{"formula": "InGaP2(110)–Ti2AlC interface", "xc": "r²SCAN with HSE06 band edges", "remark": "this method failed a lab check: a barrier's change between two contacts on one III–V crystal; this method failed a lab check: a barrier's change between two nitrides or other such compounds on Si or Ge", "electron barrier [eV]": 0.70, "hole barrier [eV]": 1.03}
{"formula": "La3Au2N", "sg": "Cmcm, orthorhombic", "xc": "r2SCAN", "remark": "metallic, and in good metals electrons carry most of the heat", "bulk over shear modulus": 4.27, "longitudinal sound speed [km/s]": 3.16, "transverse sound speed [km/s]": 1.33, "mean sound speed [km/s]": 1.51, "Debye temperature [K]": 151, "minimum lattice thermal conductivity [W/(m K)]": 0.37}
{"formula": "Ag2NiPdF6", "sg": "P-1, triclinic", "xc": "r²SCAN+U", "energy above hull [meV/atom]": 30, "density [g/cm³]": 6.13}
{"formula": "Pd6Sn2Se", "sg": "P-62m", "xc": "r2SCAN", "shear modulus [GPa]": 34.0, "Young's modulus [GPa]": 94.4, "Poisson ratio": 0.39, "density [g/cm³]": 10.6, "hydrostatic bulk modulus [GPa]": 135, "universal anisotropy index": 0.43}
{"formula": "C18H38N4O8", "sg": "P-1, triclinic", "xc": "r²SCAN+rVV10", "hole mass (along a) [m_e]": 3.3, "hole mass (at 4° from the normal to the ac plane) [m_e]": 39}
{"formula": "InO", "sg": "I4/mmm, tetragonal", "xc": "r2SCAN", "mean electron effective mass [m_e]": 0.16}
{"formula": "KEu2Si4O10F", "sg": "P21/c, monoclinic", "xc": "r2SCAN", "net magnetic moment [μB/atom]": 0.78}
{"formula": "CH3N3O2Se", "sg": "P-1, triclinic", "case": "-0.8% (010) biaxial strain", "xc": "HSE06+BSE", "binding energy of the lowest direct exciton [eV]": 3.269, "energy of the lowest bright exciton [eV]": 3.100}
{"formula": "CaZnAs", "sg": "C2/m, monoclinic", "xc": "HSE06 + spin-orbit coupling", "undoped Seebeck coefficient with scattering by density of states (600 K) [μV/K]": -147, "undoped Seebeck coefficient with scattering by density of states (900 K) [μV/K]": -17}
{"formula": "BaLaPd2P2", "sg": "P-3m1, trigonal", "case": "at p = 6 GPa", "xc": "HSE06", "remark": "without LO-TO splitting", "highest zone-center phonon frequency [cm-1]": 298}
{"formula": "Rb4HgP2", "sg": "R-3m, rhombohedral", "xc": "GAM", "lowest optical phonon at the zone centre (negative if imaginary) [cm⁻¹]": 44.55}
{"formula": "Ni3Pt2", "sg": "I4/mmm", "xc": "r2SCAN", "unscreened plasma energy of free electrons [eV]": 6.80, "least unscreened plasma energy over polarisations [eV]": 5.95, "plasmonic quality −ε1/ε2 at 633 nm": 0.85, "sunlight absorbed by an opaque piece [%]": 25, "daylight through a 10 nm film [%]": 21, "width of hyperbolic range [eV]": 0.00}
{"formula": "C5H4N2O3Te2", "sg": "P-1", "case": "at 2 GPa", "xc": "rev-vdW-DF2", "calculated smallest direct gap [eV]": 1.773}
{"formula": "Ba2CeAlS5", "sg": "Cmc21, orthorhombic", "xc": "r²SCAN+rVV10", "largest spin moment within a sphere [μB]": 0.98, "best other order less best altermagnet [meV per magnetic atom]": -0.9}
{"formula": "CrNi6Ir", "sg": "I4/mmm, tetragonal", "xc": "r²SCAN + spin-orbit coupling", "magnetic anisotropy constant [MJ/m³]": 3.20, "spin magnetisation [T]": 0.15}
{"formula": "triclinic CuWO4", "xc": "HSE06", "calculated band gap [eV]": 3.52, "experiment": "band gap 2.3 eV (triclinic, wolframite-related, 300 K, optical absorption)"}
{"formula": "RbBiZnS3", "sg": "P21/m, monoclinic", "xc": "HSE06", "calculated least direct gap [eV]": 2.99, "calculated band gap with spin-orbit coupling [eV]": 2.08, "calculated least direct gap with spin-orbit coupling [eV]": 2.25}
{"formula": "AuO", "sg": "I41/a, tetragonal", "xc": "r2SCAN", "field gradient Vzz (O) [×10²¹ V/m²]": -14.2, "field gradient's asymmetry (O)": 0.33, "quadrupole coupling size (O) [MHz]": 8.81, "highest NQR line (O) [MHz]": 2.59}
{"formula": "Ag2GeSeS2 (010)", "sg": "Cmc21, orthorhombic", "xc": "r2SCAN", "surface energy [J/m2]": 0.25}
{"formula": "Sc2O3", "sg": "R-3", "case": "on the lattice of In2O3", "xc": "PBEsol", "lowest optical phonon at the zone centre (negative if imaginary) [cm⁻¹]": 142.1, "mean electronic relative permittivity": 4.535, "long-wavelength refractive index (mean over directions)": 2.130, "birefringence (extraordinary less ordinary index)": -0.131, "experiment": "unstrained Sc2O3 (Ia-3): electronic permittivity 4 (square of refractive index); unstrained Sc2O3 (cubic, Ia-3): refractive index 1.964"}
{"formula": "Cu2Co2O3", "sg": "Amm2", "xc": "r²SCAN+U", "net magnetic moment [μB/atom]": 0.00}
{"formula": "CrRu8", "sg": "I4/mmm, tetragonal", "xc": "r2SCAN", "formation energy [eV/atom]": 0.16}
{"formula": "CrTaO5", "sg": "Pnma, orthorhombic", "xc": "r²SCAN+U", "quadrupole coupling size (Ta) [MHz]": 325, "highest NQR line (Ta) [MHz]": 65.6}
{"formula": "CO2", "sg": "R-3m, rhombohedral", "xc": "r²SCAN+D3(BJ)", "remark": "doubtful: two programs disagree under rVV10", "volume [Å³/atom]": 14.1, "experiment": "CO2 (Pa-3): volume 14.82 Å³/atom (150 K, diffraction)"}